DFT results

Ag2 Li1 Ni1 O5 Sb1 in C2/m | r2SCAN+U | volume 12.7 Å³/atom
C2 N4 Na1 Sc1 in Pbcn | r2SCAN | theoretical density 2.42 g cm⁻³ | ΔE vs. competing phases -67 meV atom⁻¹ | cohesive energy of the solid 5.78 eV atom⁻¹
Ga2 La1 Ni2 in I4/mmm | r2SCAN | computed band-gap energy 0.00 eV
B32 NaIn | PBE | computed band-gap energy 0.00 eV
Al1 N1 | PBE | electron effective mass m* 0.29 m_e
N1 Ti9 in C2/m | PBE | magnetic moment per atom 0.00 Bohr magnetons per atom
Li2B4O7 in Imm2 | r2SCAN | theoretical density 2.12 g cm⁻³ | ΔE vs. competing phases 73 meV atom⁻¹ | cohesive energy of the solid 6.19 eV atom⁻¹ [measured: Li2B4O7 (I41cd): density = 2.44 g/cm³ (single crystal)]
Mo3 Re1 S8 in Cm, two-dimensional crystal, 2-layer slab | PBE+D3(BJ) | cleavage energy 0.58 J/m²
L12 ScAl3 in Pm-3m, (111) surface, 11.8 Å film | PBEsol | computed band-gap energy 0.00 eV
Ge1 Ti1 Zr1 in R3m | PBEsol | c$_{13}$ 89.56 GPa | c$_{33}$ 167.3 GPa | c$_{44}$ 75.17 GPa | isotropic Poisson ratio (VRH) 0.359 | polycrystalline longitudinal sound velocity 4.977 km/s | transverse wave speed c$_T$ in a polycrystalline solid 2.337 km/s
Ba1 Li1 P1 in P4/nmm, gap: G0W0, wavelength: 589, thickness: 100 | G₀W₀@r2SCAN | computed G0W0 band gap to which the spectrum is shifted 0.99 eV
As1 Ga1, P = 6 GPa | r2SCAN+rVV10 (remark: doubtful) | electron effective mass m* 0.30 m_e [measured: As1 Ga1 (zincblende, F-43m) at ambient pressure: electron mass = 0.07 m_e]
Al1 Ga2 P2 Sb1 in I-4m2 | PBEsol | computed minimum direct band gap 0.469 eV
Ge1 N8 Si5 in I-4, neutral N vacancy (V$_{\mathrm{N}}$) (next to 3 Si), 28-site supercell | PBEsol | computed maximum bandgap in the neighbourhood of the Fermi energy 1.174 eV | computed E$_{LUMO}$ − E$_{HOMO}$ 0.000 eV
Si1 Sn1 in R-3m | revTPSS | volume 26.8 Å³/atom
Ta3Sb in Pm-3n | r2SCAN (remark: doubtful) | electron-phonon interaction constant lambda 0.362 | electron MFP at 300 K 5.870 nm
Nb1 S2 in P6$_3$/mmc, two-dimensional crystal, thickness 1 layer | PBE+D3(BJ) | cleavage energy 0.59 J/m²
cristobalite-type GeO$_2$ in P4$_1$2$_1$2 | PET-OMAD-S (machine-learned potential) | shear modulus (VRH average) 22.93 GPa | Hill-averaged Young's modulus 49.32 GPa | c$_{11}$ 40.80 GPa | c$_{12}$ 4.83 GPa | c$_{13}$ 10.72 GPa | c$_{33}$ 40.52 GPa [measured: GeO2 (amorphous, vitreous): Young's modulus = 43.3 GPa (298 K); GeO2 (rutile, P42/mnm): shear modulus = 150.9 GPa (293 K, Hill average of single-crystal elastic constants, ultrasonic pulse)]
Hg1 Li2 Th1 in Fm-3m | r2SCAN | incompressibility 57 GPa
B4 Gd2 Ru5 in Fmmm | r2SCAN | largest atomic magnetic moment 7.10 Bohr magnetons | magnetisation μ$_{0M}$ 1.03 T | absolute spin polarisation at the Fermi level 2 % | energetic preference for ferromagnetism over the lowest-lying alternative ordering 5 meV per magnetic atom
K1 Sb1 Sn1 in P6$_3$mc | HSE06@PBE | computed band-gap energy 0.70 eV [measured: optical gap = 0.54 eV (from a Tauc plot for an indirect gap, at an unstated temperature, by diffuse reflectance)]
Cs1 O8 Sc1 Se2 in P-3m1 | HSE06 | computed band-gap energy 6.05 eV
C1 N1 Sc1 Ta1 in P4/nmm | r2SCAN+rVV10 | enthalpy of formation -1.49 eV atom⁻¹
F1 N1 Th1 in R-3m | r2SCAN+D4 | volume 15.6 Å³/atom
Ca1 Mg1 O6 Ti2 in R3 | r2SCAN | enthalpy of formation -3.30 eV atom⁻¹
H1 Li1 in P6$_3$/mmc | r2SCAN | volume 8.2 Å³/atom [measured: H1 Li1 (Fm-3m): volume = 8.45 Å³/atom (diffraction)]
Ga2 In1 N3 in Cm, -1% (001) biaxial strain | PBE | computed minimum direct band gap 0.807 eV
Br1 K1 O3 in R3m | WC | electron effective mass m* 0.67 m_e
rock-salt CsH | r2SCAN+rVV10 | theoretical density 3.58 g cm⁻³ | ΔE vs. competing phases 6 meV atom⁻¹ | cohesive energy of the solid 1.85 eV atom⁻¹ [measured: density = 3.42 g/cm³ (cubic, 298 K), cohesive energy = 82.7 kcal/mol (298 K)]
Cl1 Cs5 S2 in P2$_1$/c | r2SCAN+rVV10 | theoretical density 3.99 g cm⁻³ | ΔE vs. competing phases 29 meV atom⁻¹ | cohesive energy of the solid 2.93 eV atom⁻¹
Fe3 Mn2 O8 V1 in R-3m | r2SCAN+U | theoretical density 4.88 g cm⁻³ | ΔE vs. competing phases 0 meV atom⁻¹
C11b TaNi$_2$ | r2SCAN+rVV10 | magnetic moment per atom 0.00 Bohr magnetons per atom